{"compound": "cubic Rb₂AgRhCl₆", "space_group": "Fm-3m, no. 225", "method": "r²SCAN+rVV10 shifted to the HSE06 gap", "refractive index at long wavelengths": 2.12, "electronic permittivity": 4.49, "refractive index at 589 nm": 2.28, "onset of direct absorption at 1 per μm [eV]": 3.03, "calculated onset above band gap [eV]": 0.75, "onset of direct absorption at 10 per μm [eV]": 3.54}
{"compound": "orthorhombic GdRuC₂", "space_group": "Cmcm, no. 63", "method": "r²SCAN", "mean Bader charge (Gd) [e]": 1.69, "mean Bader charge (Ru) [e]": 0.05, "mean Bader charge (C) [e]": -0.87}
{"compound": "monoclinic Pu₄PI₅", "space_group": "C2/m, no. 12", "method": "r²SCAN+rVV10", "calculated band gap with spin-orbit coupling [eV]": 0.00}
{"compound": "Cu4Au3Ga4", "space_group": "P1", "method": "r²SCAN", "electrons per atom (filled shells, Ga 4p)": 2.4, "band centre from the Fermi level (filled shells, Ga 4p) [eV]": -4.35}
{"compound": "hexagonal Sc₃RuIn₃Si₂", "space_group": "P-62m, no. 189", "method": "r²SCAN", "resistivity times mean free path along worst axis [×10⁻¹⁶ Ω m²]": 38.5}
{"compound": "Ca2Sn", "space_group": "Pnma", "system": "Sn vacancy", "method": "r²SCAN with HSE06 band edges", "remark": "further charges may be stable", "transition level above valence band (+1/0) [eV]": 0.32, "transition level below conduction band (+1/0) [eV]": 0.08}
{"compound": "C9H15GdO12", "space_group": "Cc", "method": "r²SCAN+rVV10", "shear modulus [GPa]": 14.1, "Young's modulus [GPa]": 38.2, "Poisson ratio": 0.36, "density [g/cm³]": 2.58, "hydrostatic bulk modulus [GPa]": 35.7, "universal anisotropy index": 19}
{"compound": "Sr(111) on N-ended Ta2N(−12−11) (ε-Fe2N structure)", "method": "r²SCAN+rVV10", "work of separation [J/m²]": 1.73, "contact angle [degrees]": 0, "spacing [Å]": 1.72}
{"compound": "tetragonal Sc₅GaGe₂", "space_group": "I4/mcm, no. 140", "method": "r²SCAN", "electrons outside the atoms per formula unit": 0.23}
{"compound": "orthorhombic BaAl₂Se₂S₂", "space_group": "Cccm, no. 66", "system": "T/K = 600", "method": "r²SCAN+rVV10", "lattice thermal conductivity (a) [W/(m K)]": 2.0, "lattice thermal conductivity (b) [W/(m K)]": 1.2, "lattice thermal conductivity (c) [W/(m K)]": 0.94}
{"compound": "orthorhombic WAlO₄", "space_group": "Cmmm, no. 65", "method": "r²SCAN+rVV10", "volume [Å³/atom]": 9.8, "observed": "WAlO4 (C2/m): volume = 9.78 Å³/atom (diffraction)"}
{"compound": "La3AlVS7", "space_group": "P63", "system": "at 300 K", "method": "r²SCAN", "lattice thermal conductivity [W/(m K)]": 2.2, "isotopically pure lattice thermal conductivity [W/(m K)]": 2.3, "lattice thermal conductivity in 100 nm grains [W/(m K)]": 1.5, "lattice thermal diffusivity [mm²/s]": 1.4, "isochoric heat capacity [MJ/(m³ K)]": 1.64, "heat capacity weighted anharmonic linewidth percent of frequency": 1.4}
{"compound": "orthorhombic NaZnSb", "space_group": "Pnma, no. 62", "method": "r²SCAN", "bulk modulus [GPa]": 43}
{"compound": "cubic Mo₃FeNiN", "space_group": "P2₁3, no. 198", "method": "r²SCAN with spin–orbit coupling", "orbital moments (spins along a, Mo) [μB]": -0.002, "orbital moments (spins along a, Fe) [μB]": 0.059, "orbital moments (spins along a, Ni) [μB]": 0.015}
{"compound": "tetragonal Sr₅IrSnN₂", "space_group": "P4/mmm, no. 123", "method": "r²SCAN+rVV10", "elastic constant (C11) [GPa]": 101, "elastic constant (C12) [GPa]": 20.9, "elastic constant (C13) [GPa]": 20.7, "elastic constant (C33) [GPa]": 150, "elastic constant (C44) [GPa]": 17.9, "elastic constant (C66) [GPa]": 34.9}
{"compound": "C5H12N2O3", "space_group": "P2/c", "method": "r²SCAN+rVV10", "distance to the next valence band [eV]": 0.00}
{"compound": "Li2OsBr6", "space_group": "P-31m", "method": "r²SCAN+rVV10", "field gradient Vzz (Li) [×10²¹ V/m²]": 0.00, "field gradient Vzz (Br) [×10²¹ V/m²]": 35.3, "quadrupole coupling size (Br) [MHz]": 263, "highest NQR line (Br) [MHz]": 132}
{"compound": "hexagonal Hf₄AlC₃", "space_group": "P6₃/mmc, no. 194", "method": "r²SCAN", "mean on site force constant (Hf) [N/m]": 280, "mean on site force constant (Al) [N/m]": 78, "mean on site force constant (C) [N/m]": 239}
{"compound": "orthorhombic Er₃GaS₆", "space_group": "Cmc2₁, no. 36", "method": "r²SCAN", "bulk over shear modulus": 2.09, "longitudinal sound speed [km/s]": 4.58, "transverse sound speed [km/s]": 2.48, "mean sound speed [km/s]": 2.76, "Debye temperature [K]": 293, "minimum lattice thermal conductivity [W/(m K)]": 0.67}
{"compound": "triclinic Ca₂Ag₅F₁₂", "space_group": "P-1, no. 2", "method": "r²SCAN", "gap slope with pressure [meV/GPa]": -19.5, "calculated gap slope with log volume [eV]": 0.60, "calculated least direct gap slope with log volume [eV]": 0.47, "log moment slope with log volume": 0.03, "hydrostatic bulk modulus [GPa]": 30.9}
{"compound": "orthorhombic SrEuIr₄Ge₄", "space_group": "Cmmm, no. 65", "method": "HSE06", "formation energy [eV/atom]": -0.78}
{"compound": "orthorhombic FeNiPd₄", "space_group": "Cmmm, no. 65", "method": "r²SCAN", "unscreened plasma energy of free electrons [eV]": 5.81, "least unscreened plasma energy over polarisations [eV]": 5.34, "plasmonic quality −ε1/ε2 at 633 nm": 0.56, "sunlight absorbed by an opaque piece [%]": 29, "daylight through a 10 nm film [%]": 18, "mean interband ε2 from 800 to 2500 nm": 44}
{"compound": "rhombohedral Ag₃TaSSe₃", "space_group": "R3m, no. 160", "system": "(0001)-plane biaxial strain: -1.5%", "method": "DD-RSH-CAM", "calculated smallest direct gap [eV]": 3.685}
{"compound": "cubic CeO₂(110) grown on cubic LaAlO₃(110)", "method": "r²SCAN+rVV10", "work of separation [J/m²]": 1.42, "shortest distance across [Å]": 2.27, "interface dipole [eV]": -1.78}
{"compound": "rhombohedral IrF₃", "space_group": "R-3c, no. 167", "system": "O dopant on a F site", "method": "DD-RSH-CAM", "transition level above valence band (0/-1) [eV]": 3.64, "transition level below conduction band (0/-1) [eV]": 1.30}
{"compound": "cubic CsPbCl₃(110) grown on rhombohedral SrCN₂(01-12)", "method": "r²SCAN+rVV10", "work of separation [J/m²]": 0.44, "shortest distance across [Å]": 2.64, "interface dipole [eV]": 1.74}
{"compound": "monoclinic Sc₈RuZn₂", "space_group": "C2/m, no. 12", "method": "r²SCAN", "bulk modulus [GPa]": 74}
{"compound": "triclinic C₂₈H₄₆Li₂N₄", "space_group": "P-1, no. 2", "method": "r²SCAN+rVV10", "volume [Å³/atom]": 8.4}
{"compound": "rocksalt NaI", "method": "optB88-vdW", "isotropic shear modulus [GPa]": 10.1, "isotropic Young's modulus [GPa]": 25.4, "isotropic Poisson's ratio": 0.260, "elastic constant C11 [GPa]": 37.5, "elastic constant C12 [GPa]": 7.7, "elastic constant C13 [GPa]": 7.7, "observed": "shear modulus = 8.5 GPa (polycrystal, 298 K), Young's modulus = 22 GPa, Poisson's ratio = 0.28, C11 = 30.07 GPa (cubic, single crystal, 300 K), C12 = 8.8 GPa (NaCl structure, single crystal, 298 K, adiabatic, ultrasonic)"}
{"compound": "tetragonal NiRuPt₂", "space_group": "I4/mmm, no. 139", "method": "HSE06", "calculated band gap [eV]": 0.00}
{"compound": "cubic Au(100) grown on tetragonal AgGaS₂(101)", "method": "r²SCAN+rVV10", "shortest distance across [Å]": 2.57, "interface dipole [eV]": 0.304}
{"compound": "tetragonal CaTaWO₆", "space_group": "P4₂nm, no. 102", "method": "r²SCAN+U", "energy above hull [meV/atom]": 93, "density [g/cm³]": 7.40}